La₅BiS₄ in I4/mmm was studied in r2SCAN+rVV10, where its ε′(633 nm) equals 1.0 and its imaginary part of the dielectric function at 633 nm equals 3.3.

A (100) film of YRh₂B₂C (~8 Å thick) was studied in SG4, where its electron work function equals 4.29 eV.

Within r2SCAN+U, Ba2FeScO6 in Fm-3m (at 600 K) is found to have a third-order anharmonic force in classically sampled thermal configurations as a percent of the harmonic force of 21, a four-phonon scattering as a percentage of all scattering of heat-carrying phonons of 11 and a coherences' conductivity κC as a percentage of total lattice thermal conductivity of 11.

Te vacancy in Cu2Ga2TeS3 in C2 was studied in r2SCAN with HSE06 band edges (remark: further charges may be stable), where its no-phonon line energy for hole trapping by the defect in charge state -1 equals 1.40 eV, its relaxation energy E_rel (hole capture, initial charge -1) equals 0.30 eV, its average phonon energy for hole capture in charge state -1 equals 21 meV, its S (Huang–Rhys, lower bound) for h⁺ capture at q = -1 equals 14.2, its classical NMP hole-capture barrier (initial charge state -1) equals 1.03 eV and its PL band maximum ħω_max for radiative capture of a VBM hole in charge state -1 equals 1.10 eV.

Rh₁₂ZnB₆ in Im3̄ was studied in r²SCAN, where its stiffness coefficient c11 equals 334 GPa, its stiffness coefficient c12 equals 183 GPa and its stiffness coefficient c44 equals 70.0 GPa.

Within r²SCAN, the (211) facet of body-centered cubic Au (terminated by a half layer of Au, with Au beneath) is found to have an electron work function of 5.08 eV. Experiment gives Au (Fm-3m) a work function of 5.1 eV (approximate).

Within HSE, Sm2Ta2O7Cl2 in C2/m (remark: 4f levels left out) is found to have a calculated energy band gap of 4.67 eV.

Within r2SCAN+rVV10, Y₆PtTe₃Se₂ in C2/m is found to have a total spin magnetic moment with spin-orbit coupling of 0.11 μB per formula unit.

Li₄LaCu₃F₁₂ in Im3̄ was studied in r²SCAN, where its total magnetic moment per atom equals 0.10 μB/atom.

Pb5S2SeTe2 in I4mm was studied in optB88-vdW (remark: doubtful: the cells may differ in a second way, such as a distortion that only some of them made, so their differences needn't come from the stated change), where its calculated minimum direct band gap equals 0.753 eV.

KHgAlBr₄ in Imma was studied in r2SCAN+rVV10, where its distance to the convex hull equals 112 meV atom⁻¹, its cohesive energy equals 2.85 eV per atom, its ρ equals 3.87 g cm⁻³ and its spin-orbit-corrected formation energy per atom equals -1.220 eV per atom.

Al₄Cr₂O₉ in P3̄c1 was studied in r2SCAN+U and HSE06, where its highest longitudinal-optic (LO) polar mode frequency equals 848 cm⁻¹.

NbO in Pm3̄m was studied in GGA-PBEsol, where its min. optical phonon freq. at Γ (imag. as negative) equals 163.8 cm⁻¹.

Within r²SCAN, Ni₁₄GaSn in P4/mmm (remark: metallic, and in good metals electrons carry most of the heat) is found to have a B/G of 2.28, a longitudinal elastic wave velocity (vl) of 5.85 km s⁻¹, a transverse wave speed cT of 3.08 km s⁻¹, a mean sound velocity vm of 3.44 km s⁻¹, a θD of 458 K and a lower limit of lattice thermal conductivity of 1.3 W m⁻¹ K⁻¹.

Within HSE, the (011) facet of KTb₂CuS₄ in Cmcm (Cu-terminated, with S and S beneath, from the bulk band edges) (remark: 4f levels left out) is found to have a valence band maximum below the vacuum level of 5.62 eV.

Within r²SCAN, Zn2TaN3 in Cmc21 is found to have a k²_max (thickness-shear mode) of 3.4 %, a maximum e31,f of a clamped film of 0.75 C/m² and a highest figure of merit for piezoelectric energy harvesting of 4.9 GPa.

Within GGA-PBEsol, the (112̄0) facet of V₄InC₂Sb in P6̄m2 (6.1 Å thick film) is found to have a surface energy γ of 2.22 J m-2.

Na₄Pt₃RhO₈ in C2/m was studied in r²SCAN, where its Curie–Weiss temperature equals -16 K.

BaFe₂Si in P6₃/mmc was studied in HSE (remark: doubtful: the cell isn't fully relaxed), where its volume per atom equals 22.9 Å^3/atom.

Within r²SCAN, Sr2Cu3InGe4 in P-4m2 is found to have a rigidity modulus of 38.0 GPa, an elastic modulus (E) of 97.2 GPa, a Poisson's ratio σ of 0.28, a ρ of 6.48 g cm⁻³, a bulk modulus under hydrostatic loading of 72.7 GPa and a universal anisotropy index A^U of 0.22.

Within r²SCAN, Zr₂MoSi₂ in P4/mbm is found to have a formation energy of -0.84 eV per atom.

ThCN in C2/m was studied in r²SCAN, where its RMS atomic displacement (Th, a axis, 298 K) equals 0.064 Å, its rms displacement of Th along the b axis at 298 K equals 0.065 Å, its rms displacement of Th along c at 298 K equals 0.067 Å, its RMS atomic displacement (C, a axis, 298 K) equals 0.109 Å, its rms displacement of C along the b axis at 298 K equals 0.124 Å and its rms displacement of C along c at 298 K equals 0.091 Å.

The (100) facet of In₅GaAs₂Sb₄ in C2 (6.7 Å thick film) was studied in HSE, where its valence band maximum below the vacuum level equals 5.07 eV.

BaNd₂ZnO₅ in I4/mcm (600 K) was studied in r²SCAN, where its frequency below which phonons contribute 50% of κL in 100 nm grains equals 64 cm⁻¹ and its frequency below which phonons contribute 90% of κL in 100 nm grains equals 256 cm⁻¹.

Within r²SCAN, Ti3Mo in Imma is found to have a formation energy of 0.01 eV per atom.

Within r2SCAN+rVV10, Tl₂TiI₅Br in I4mm is found to have a thallium electric field gradient (Vzz) of 2.26 ×10²¹ V/m², an asymmetry parameter of the electric field gradient at Tl of 0.32, a titanium electric field gradient (Vzz) of -2.83 ×10²¹ V/m², an asymmetry parameter of the electric field gradient at Ti of 0.00, a magnitude of CQ(Ti) of 16.9 MHz and a highest-frequency Ti NQR line of 3.62 MHz.

Within r2SCAN with HSE06 band edges, interstitial W in CaWO4 in I41/a (remark: further charges may be stable) is found to have a N_unpaired (q = +4) of 0.00, a N_unpaired (q = +3) of 1, a N_unpaired (q = +2) of 0.00, a N_unpaired (q = +1) of 1 and a N_unpaired (q = 0) of 0.00.

Within r²SCAN, Fe₂Co₃ in R3̄m is found to have a total magnetic moment per atom of 2.27 μB/atom.

LaNi₂P₂ in I4/mmm was studied in MS0, where its volume per atom equals 15.2 Å^3/atom. Measurements on LaNi2P2 (I4/mmm) find a volume of 15.47 Å³/atom (diffraction).

Within GGA-PBEsol, the (101̄1) facet of TiTaB₂N in P3m1 is found to have a surface energy γ of 3.12 J m-2.

Within r²SCAN, LaNi₂GaP in P4/nmm is found to have a lanthanum electric field gradient (Vzz) of 6.27 ×10²¹ V/m², an asymmetry parameter of the electric field gradient at La of 0.00, a magnitude of CQ(La) of 31.2 MHz, a highest-frequency La NQR line of 6.69 MHz, a gallium electric field gradient (Vzz) of -3.35 ×10²¹ V/m² and an asymmetry parameter of the electric field gradient at Ga of 0.00.

WIrCoCu in F4̄3m (under 2 GPa pressure) was studied in r²SCAN, where its mean density of states in a window of roughly ±0.2 eV centred on EF equals 0.549 states/eV per atom, its average vF equals 3.139 10⁵ m/s, its spin polarisation of the electronic states near the Fermi level equals 64.60 % and its highest spin magnetic moment among all atomic sites equals 1.389 μB.